First-principles data

r²SCAN gives RhMgCa (Pnma) a formation energy relative to the convex hull of 8 meV/atom, a cohesive energy E<sub>c</sub> of 3.48 eV atom⁻¹, an electronic DOS g(E<sub>F</sub>) of 0.37 per eV per atom, an unrenormalised electronic heat capacity coefficient of 2.64 mJ/(mol K²) and a density ρ of 4.41 g cm⁻³. r²SCAN predicts that Pd2Pt4Bi (C2/m) has a formation energy relative to the convex hull of 47 meV/atom, a cohesive energy E<sub>c</sub> of 4.81 eV atom⁻¹, an electronic DOS g(E<sub>F</sub>) of 0.83 per eV per atom, an unrenormalised electronic heat capacity coefficient of 13.65 mJ/(mol K²), a density ρ of 17.35 g cm⁻³ and a ΔH<sub>f</sub> (incl. SOC) of -0.023 eV atom⁻¹. r²SCAN+rVV10 predicts that Ni17Ge4Se4 (P4mm) has a formation energy relative to the convex hull of 12 meV/atom, a cohesive energy E<sub>c</sub> of 4.70 eV atom⁻¹, an electronic DOS g(E<sub>F</sub>) of 0.41 per eV per atom, an unrenormalised electronic heat capacity coefficient of 24.2 mJ/(mol K²) and a density ρ of 8.37 g cm⁻³. r²SCAN gives La2Pd9Ag (P4/mmm) a formation energy relative to the convex hull of 53 meV/atom, a cohesive energy E<sub>c</sub> of 4.50 eV atom⁻¹, an electronic DOS g(E<sub>F</sub>) of 0.66 per eV per atom, an unrenormalised electronic heat capacity coefficient of 18.8 mJ/(mol K²) and a density ρ of 10.58 g cm⁻³. r²SCAN predicts that Tm3Ni13B2 (P6/mmm) has a formation energy relative to the convex hull of 3 meV/atom, an electronic DOS g(E<sub>F</sub>) of 0.49 per eV per atom, an unrenormalised electronic heat capacity coefficient of 20.9 mJ/(mol K²), a density ρ of 9.73 g cm⁻³ and a net magnetisation without the 4f contribution of 0.00 μB per formula unit. r²SCAN predicts that Cu3Te2Se (Imm2) has a formation energy relative to the convex hull of 28 meV/atom, a cohesive energy E<sub>c</sub> of 3.23 eV atom⁻¹, an electronic DOS g(E<sub>F</sub>) of 0.71 per eV per atom, an unrenormalised electronic heat capacity coefficient of 10.08 mJ/(mol K²), a density ρ of 6.27 g cm⁻³ and a ΔH<sub>f</sub> (incl. SOC) of -0.099 eV atom⁻¹. r²SCAN gives Ir<sub>2</sub>FeCr (Pmm2) a formation energy relative to the convex hull of 35 meV/atom, a cohesive energy E<sub>c</sub> of 5.79 eV atom⁻¹, an electronic DOS g(E<sub>F</sub>) of 0.84 per eV per atom, an unrenormalised electronic heat capacity coefficient of 7.92 mJ/(mol K²), a density ρ of 15.34 g cm⁻³ and a ΔH<sub>f</sub> (incl. SOC) of -0.192 eV atom⁻¹. r²SCAN gives AgPt<sub>6</sub>Rh (P4/mmm) a formation energy relative to the convex hull of 24 meV/atom, a cohesive energy E<sub>c</sub> of 5.31 eV atom⁻¹, an electronic DOS g(E<sub>F</sub>) of 0.96 per eV per atom, an unrenormalised electronic heat capacity coefficient of 18.08 mJ/(mol K²), a density ρ of 18.7 g cm⁻³ and a ΔH<sub>f</sub> (incl. SOC) of -0.001 eV atom⁻¹. r²SCAN predicts that Ir<sub>2</sub>RhMn (P4/mmm) has a formation energy relative to the convex hull of 21 meV/atom, a cohesive energy E<sub>c</sub> of 5.96 eV atom⁻¹, an electronic DOS g(E<sub>F</sub>) of 0.94 per eV per atom, an unrenormalised electronic heat capacity coefficient of 8.88 mJ/(mol K²), a density ρ of 16.27 g cm⁻³ and a ΔH<sub>f</sub> (incl. SOC) of -0.239 eV atom⁻¹. Measurements on CrSb (P63/mmc) find a Sommerfeld coefficient of 4 mJ/(mol K²) (from 0.45 to 20 K, from the heat capacity, on a single crystal), a density of 7.11 g/cm³ (hexagonal, 298 K) and a formation enthalpy of -6 kJ/mol, or -0.031 eV per atom (at 298 K, by direct synthesis calorimetry). r²SCAN predicts that NiAs-type chromium monoantimonide (CrSb) has a formation energy relative to the convex hull of 0.0 meV/atom, a cohesive energy E<sub>c</sub> of 3.16 eV atom⁻¹, an electronic DOS g(E<sub>F</sub>) of 0.40 per eV per atom, an unrenormalised electronic heat capacity coefficient of 1.90 mJ/(mol K²), a density ρ of 6.92 g cm⁻³ and a ΔH<sub>f</sub> (incl. SOC) of -0.146 eV atom⁻¹. r²SCAN gives PuTbEu<sub>2</sub>O<sub>6</sub> (C2/m) a formation energy relative to the convex hull of 65 meV/atom, an electronic DOS g(E<sub>F</sub>) of 0.92 per eV per atom, an unrenormalised electronic heat capacity coefficient of 21.6 mJ/(mol K²) and a density ρ of 8.70 g cm⁻³. r²SCAN gives InYBa (P4/nmm) a formation energy relative to the convex hull of 50 meV/atom, a cohesive energy E<sub>c</sub> of 3.29 eV atom⁻¹, an electronic DOS g(E<sub>F</sub>) of 0.55 per eV per atom, an unrenormalised electronic heat capacity coefficient of 3.93 mJ/(mol K²) and a density ρ of 5.00 g cm⁻³. r²SCAN+rVV10 predicts that InLaAs (P4/nmm) has a formation energy relative to the convex hull of 54 meV/atom, a cohesive energy E<sub>c</sub> of 4.48 eV atom⁻¹, an electronic DOS g(E<sub>F</sub>) of 0.30 per eV per atom, an unrenormalised electronic heat capacity coefficient of 2.13 mJ/(mol K²) and a density ρ of 6.45 g cm⁻³. r²SCAN predicts that ZrNi4In (F-43m) has a formation energy relative to the convex hull of 0.0 meV/atom, a cohesive energy E<sub>c</sub> of 4.83 eV atom⁻¹, an electronic DOS g(E<sub>F</sub>) of 0.79 per eV per atom, an unrenormalised electronic heat capacity coefficient of 11.16 mJ/(mol K²) and a density ρ of 9.06 g cm⁻³. r²SCAN gives In<sub>3</sub>IrY<sub>3</sub>Ge<sub>2</sub> (P-62m) a formation energy relative to the convex hull of 0.0 meV/atom, a cohesive energy E<sub>c</sub> of 4.65 eV atom⁻¹, an electronic DOS g(E<sub>F</sub>) of 0.23 per eV per atom, an unrenormalised electronic heat capacity coefficient of 4.86 mJ/(mol K²), a density ρ of 7.96 g cm⁻³ and a ΔH<sub>f</sub> (incl. SOC) of -0.823 eV atom⁻¹. r²SCAN predicts that RhPd3Zn4 (Pmmm) has a formation energy relative to the convex hull of 0.0 meV/atom, a cohesive energy E<sub>c</sub> of 3.54 eV atom⁻¹, an electronic DOS g(E<sub>F</sub>) of 0.17 per eV per atom, an unrenormalised electronic heat capacity coefficient of 3.20 mJ/(mol K²) and a density ρ of 10.35 g cm⁻³. r²SCAN gives Bi<sub>2</sub>PtTi<sub>4</sub> (I4/mcm) a formation energy relative to the convex hull of 7 meV/atom, a cohesive energy E<sub>c</sub> of 4.62 eV atom⁻¹, an electronic DOS g(E<sub>F</sub>) of 0.54 per eV per atom, an unrenormalised electronic heat capacity coefficient of 8.96 mJ/(mol K²), a density ρ of 9.25 g cm⁻³ and a ΔH<sub>f</sub> (incl. SOC) of -0.456 eV atom⁻¹. r²SCAN gives NbPt9In2 (P4/mmm) a formation energy relative to the convex hull of 0.0 meV/atom, a cohesive energy E<sub>c</sub> of 5.77 eV atom⁻¹, an electronic DOS g(E<sub>F</sub>) of 0.38 per eV per atom, an unrenormalised electronic heat capacity coefficient of 10.7 mJ/(mol K²), a density ρ of 17.97 g cm⁻³ and a ΔH<sub>f</sub> (incl. SOC) of -0.541 eV atom⁻¹. r²SCAN predicts that Pt<sub>3</sub>NiSr<sub>2</sub>Sb<sub>4</sub> (P-4m2) has a formation energy relative to the convex hull of 42 meV/atom, a cohesive energy E<sub>c</sub> of 4.32 eV atom⁻¹, an electronic DOS g(E<sub>F</sub>) of 0.55 per eV per atom, an unrenormalised electronic heat capacity coefficient of 12.9 mJ/(mol K²), a density ρ of 9.48 g cm⁻³ and a ΔH<sub>f</sub> (incl. SOC) of -0.751 eV atom⁻¹. r²SCAN predicts that In<sub>3</sub>Si<sub>23</sub> (Pm-3n) has a formation energy relative to the convex hull of 126 meV/atom, a cohesive energy E<sub>c</sub> of 4.28 eV atom⁻¹, an electronic DOS g(E<sub>F</sub>) of 0.21 per eV per atom, an unrenormalised electronic heat capacity coefficient of 13.0 mJ/(mol K²) and a density ρ of 3.11 g cm⁻³. r²SCAN gives Ni<sub>3</sub>ScSi<sub>2</sub> (P6/mmm) a formation energy relative to the convex hull of 52 meV/atom, a cohesive energy E<sub>c</sub> of 5.26 eV atom⁻¹, an electronic DOS g(E<sub>F</sub>) of 0.58 per eV per atom, an unrenormalised electronic heat capacity coefficient of 8.28 mJ/(mol K²) and a density ρ of 5.97 g cm⁻³. r²SCAN predicts that ScIrPdGa (F-43m) has a formation energy relative to the convex hull of 40 meV/atom, a cohesive energy E<sub>c</sub> of 5.37 eV atom⁻¹, an electronic DOS g(E<sub>F</sub>) of 0.51 per eV per atom, an unrenormalised electronic heat capacity coefficient of 4.84 mJ/(mol K²), a density ρ of 11.08 g cm⁻³ and a ΔH<sub>f</sub> (incl. SOC) of -0.834 eV atom⁻¹. r²SCAN predicts that CaYPdCu (Amm2) has a formation energy relative to the convex hull of 41 meV/atom, a cohesive energy E<sub>c</sub> of 4.04 eV atom⁻¹, an electronic DOS g(E<sub>F</sub>) of 0.62 per eV per atom, an unrenormalised electronic heat capacity coefficient of 5.80 mJ/(mol K²) and a density ρ of 5.48 g cm⁻³. r²SCAN+rVV10 gives Bi<sub>3</sub>Sn<sub>3</sub>Ca<sub>2</sub> (P-62m) a formation energy relative to the convex hull of 103 meV/atom, a cohesive energy E<sub>c</sub> of 3.18 eV atom⁻¹, an electronic DOS g(E<sub>F</sub>) of 0.34 per eV per atom, an unrenormalised electronic heat capacity coefficient of 6.48 mJ/(mol K²), a density ρ of 7.38 g cm⁻³ and a ΔH<sub>f</sub> (incl. SOC) of -0.371 eV atom⁻¹.